PBEsol run on Zn₂Pt₂IrNiTa₂ in C222, biaxially strained by +1.6% in the (001) plane, cell otherwise fixed finished: calculated band gap Eg = 0.00 eV
HSE06 run on VBO4 in P-1 finished: calculated band gap Eg = 4.18 eV
HSE06 run on CuLiCO₃ in Ibca finished: calculated band gap Eg = 4.25 eV
HSEsol run on Zn₃Pt₂SrBa in Cm finished: calculated band gap Eg = 0.00 eV
DD-r2SCANH run on Lu₂Si₂O₇ in P2₁/c finished: calculated band gap Eg = 8.42 eV; vs expt.: Lu2Si2O7 (C2/m): optical gap = 7.15 eV (10 K, exciton peak in synchrotron VUV luminescence excitation)
HISS run on Ni₂Pt₂Co₃Ru in P-4m2, at p = 4 GPa finished: calculated band gap Eg = 0.00 eV
r2SCAN run on Hf3Mn2RuO in F-43m finished: calculated band gap Eg = 0.00 eV
r2SCAN run on Ag₃LiY₂Ba₂ in I4mm, -1.5% [001] uniaxial strain finished: calculated band gap Eg = 0.00 eV
HSE06 run on SnGe₇Se₄Te₄ in Pm finished: calculated band gap Eg = 0.86 eV
HSE06 run on V₉InS₁₂ in R-3 finished: calculated band gap Eg = 1.02 eV
r2SCAN run on HgAgGe₂O₆ in C2/c finished: calculated band gap Eg = 0.69 eV
r2SCAN+SOC run on MgBaF₄ in Cmcm finished: calculated band gap Eg = 8.13 eV; vs expt.: MgBaF4 (Cmc21): optical gap = 9.5 eV (absorption onset from transmission and excitation spectra)
HSE06 run on BiHgBaK in F-43m finished: calculated band gap Eg = 1.05 eV
HSE06 run on KBrF₂ in P6₃/mmc, at the lattice parameters of RbBrF₂ finished: calculated band gap Eg = 4.49 eV
HSE06 run on BiAgRb₂F₆ in P2₁/c finished: calculated band gap Eg = 4.42 eV
r2SCAN run on InTl₂Sc₃Te₆ in C2/m (remark: doubtful: the gap is so narrow that the bands may be crossed or inverted) finished: calculated band gap Eg = 0.05 eV
HSE06 run on ScIn₂AsS₃ in Cm finished: calculated band gap Eg = 1.72 eV
MS0 run on Mo₈Cu in I4/mmm finished: calculated band gap Eg = 0.00 eV
HSE06 run on Ni₅Pt₆Si in Cmmm finished: calculated band gap Eg = 0.00 eV
r2SCAN+U run on Ni₆O₇ in P-1 finished: calculated band gap Eg = 0.38 eV
r2SCAN run on CoTaHf in Ima2 finished: calculated band gap Eg = 0.00 eV
HSE06 run on DyNi2Pb in Fm-3m finished: calculated band gap Eg = 0.00 eV
r2SCAN run on CuNaSe₂ in Cccm finished: calculated band gap Eg = 0.00 eV
HSE06 run on Sr₃NaSiS₃ in I-43m finished: calculated band gap Eg = 2.22 eV
HISS run on Ir₅TiP in P4/mmm, at the lattice parameters of TiPt₅P finished: calculated band gap Eg = 0.00 eV
HSE06 run on Ta2RhRu in P4/mmm, on the lattice of Ta2RhCo finished: calculated band gap Eg = 0.00 eV
HSE06 run on MoBi₂₂LaAs₈Se₂₄ in P1 finished: calculated band gap Eg = 0.71 eV
HSE06 run on AgCuPdBr6 in P42nm finished: calculated band gap Eg = 0.00 eV
r2SCAN+SOC run on ScSF in P4/nmm finished: calculated band gap Eg = 1.07 eV
r2SCAN run on Ir₄RuFe₃ in Pmma finished: calculated band gap Eg = 0.00 eV
HISS run on ordered NbW₀.₂₅Mo₀.₇₅ in P4/mmm finished: calculated band gap Eg = 0.00 eV
HSE06 run on Cu₂ScInO₂Te₂ in P4mm, at p = 5 GPa finished: calculated band gap Eg = 0.00 eV